Simulation summary

DD-RSH-CAM run on SrSnO3 [Cmcm], Li on Sr's site (remark: further charges may be stable) finished: (0/-1) defect level above the top of the valence band = 2.00 eV, (0/-1) defect level below the bottom of the conduction band = 3.47 eV
r2SCAN+rVV10 run on Im-3m Fe(110) on Pm-3m SrTl(110), fit 3 finished: ideal work of separation = 2.27 J/m^2, shortest nearest-neighbour distance across the interface = 2.75 Å, V_CPD = 1.80 eV
r²SCAN run on HfPdZn4 [P6/mmm, no. 191] finished: Drude plasma frequency = 4.76 eV, vF,rms = 7.12 ×10⁵ m/s, figure of merit ρ0λ = 16.3 ×10⁻¹⁶ Ω m², ωp,min = 4.47 eV, largest principal plasma frequency = 5.29 eV, product of resistivity and electron mean free path along the most favourable axis = 13.3 ×10⁻¹⁶ Ω m²
SevenNet-0 (machine-learned potential) run on Ti2Mn3Fe [R-3m, no. 166] finished: volume per atom = 12.6 Å³/atom
DD-RSH-CAM run on La3AlO6 [Cmc21, no. 36], H interstitial (H_i) finished: (+1/-1) defect level above the top of the valence band = 4.79 eV, (+1/-1) defect level below the bottom of the conduction band = 2.37 eV
r²SCAN run on CrPaS4 [C2/c, no. 15] finished: μ_0M_s = 0.25 T
r²SCAN run on DyPS4 [I41/acd, no. 142], temp. 600 K finished: frequency at 50% cumulative lattice thermal conductivity for 100 nm grains = 35 cm-1, frequency at 90% cumulative lattice thermal conductivity for 100 nm grains = 81 cm-1
r2SCAN shifted to the HSE06 gap run on La2WO6 [P21/c, no. 14] finished: refractive index in the long-wavelength limit = 2.06, optical permittivity ε_opt = 4.26, refractive index at a wavelength of 589 nm = 2.12, birefringence Δn at long wavelengths = 0.058, Δn(589 nm) = 0.064, V-number = 28
HSE06 run on PbLuCuSe3 [Cmcm, no. 63] finished: optical permittivity ε_opt = 9.50, optical refractive index = 3.08, birefringence δ = 0.172, optical reflectivity at photon energies below Eg = 0.260, electronic polarizability volume = 24.9 Å³ per formula unit
BEEF-vdW run on Pt3Ag2 [R-3m] finished: formation energy per atom = -0.02 eV/atom
r2SCAN with HSE06 band edges run on Mg2Pt3O8 [C2/m], Pt on Mg's site finished: PL band width W(300 K) for electron capture by the +1 state = 0.35 eV
r²SCAN run on FeCo3Ni4 [Amm2] finished: density ρ = 9.04 g/cm^3, ΔE vs. competing phases = 14 meV per atom, cohesive energy = 4.74 eV/atom, N(EF) = 0.39 per eV per atom
v2-sregTM run on Sc3Ir2Zn [P4/mmm, no. 123], (101) face, t_film = 9.1 Å finished: vacuum work function = 3.71 eV
r²SCAN run on AgCd2AlS4 [I-42m] (remark: no self-trapped carrier was found) finished: energy gain upon hole self-trapping = 0.00 eV
r2SCAN+U run on orthorhombic TmFeO3, temp. 600 K finished: median free path ℓ of the phonons that carry heat = 15 nm, median velocity of the phonons responsible for heat conduction = 2.9 km/s, median heat-carrier lifetime = 5.6 ps
r²SCAN run on Pd2Pt3Zn [Fddd, no. 70] finished: abs(CQ) for Zn = 2.82 MHz, max. NQR freq. (Zn) = 0.824 MHz
r2SCAN+DMFT at 600 K with a fixed double counting, paramagnetic, from the conductivity under 0.5 eV run on MnGe [P213] finished: DMFT plasma energy from the partial conductivity sum rule with a cutoff of 0.5 eV = 3.19 eV
MS2 run on hexagonal PtPb finished: formation energy per atom = -0.21 eV/atom; vs measured: formation enthalpy = -69.39 kJ/mol (high-temperature direct synthesis calorimetry)
r²SCAN run on Ca5Nb3O12 [P21/c, no. 14] finished: modulus of rigidity = 70 GPa, E = 177 GPa
r2SCAN+rVV10 run on Ga2S3 [Cm, no. 8], temp. 600 K finished: phonon thermal conductivity = 3.9 W/(m K), lattice thermal conductivity κ_pure of isotopically pure material = 3.9 W/(m K), lattice thermal conductivity at a grain size of 100 nm = 2.7 W/(m K), lattice thermal diffusivity = 2.3 mm²/s, volumetric heat capacity at constant volume = 1.71 MJ/(m³ K), heat-capacity-weighted anharmonic phonon linewidth as a percentage of frequency = 2.2
r²SCAN run on Ag4Zn4Ga [I4/mmm, no. 139] finished: interband ε2 at 3 eV = 7.0, interband ε2 at 5 eV = 2.9
HSE06 with spin–orbit coupling run on Y2Ag2TeSe3 [Cm] finished: intrinsic carrier concentration at 900 K = 4e+15 cm⁻³
HSE06 run on LiTaO3 [R3c], C migration by the vacancy mechanism, rhombohedral, on O's site, paired with a vacancy of O, charge 0 (remark: The lowest form's or the saddle's largest moves, in the smaller cell and then in HSE06, add up to over 0.8 Å, so HSE06's value is less sure) finished: migration energy in the (0 0 1) plane = 2.07 eV, maximum saddle-point energy of jumps in which the solute moves = 1.99 eV
r2SCAN+rVV10 with HSE06 band edges run on film of Mg(0001) on MgO2H2(0001) (remark: this method failed a lab check: a barrier's change between two metals on one substrate) finished: n-type Schottky barrier = 4.33 eV, p-type Schottky barrier = 2.21 eV; vs measured: Mg on Mg(OH)2: Schottky barrier for electrons = 2.15 eV (passive film grown on the metal, in electrolyte, internal photoemission)